Calculated properties

PET-OMat-S (machine-learned potential) gives InGa6P4As3 (space group R3m) a mean atomic volume of 22.9 A^3/atom.
GGA-PBEsol gives Al2S3 (space group Pbcn, #60) a mean atomic volume of 16.6 A^3/atom.
r²SCAN gives K3CrPu2S6 (space group C2/m) a mean atomic volume of 25.1 A^3/atom.
r2SCAN+rVV10 gives CsRb2LaCl6 (space group R3) a mean atomic volume of 38.6 A^3/atom.
r2SCAN+rVV10 gives Cs3TlCe2Te6 (space group C2/m, #12) a mean atomic volume of 41.7 A^3/atom.
r²SCAN gives YCrSiO5 (space group C2/c, #15) a mean atomic volume of 11.2 A^3/atom.
r²SCAN predicts that Cs2LiCuF6 (space group P-3m1, #164) has a mean atomic volume of 16.7 A^3/atom.
revPBE gives Cs (space group Fm-3m) a mean atomic volume of 129.7 A^3/atom. Measurements on Cs (Im-3m) find a volume of 110.45 Å³/atom (5 K, diffraction).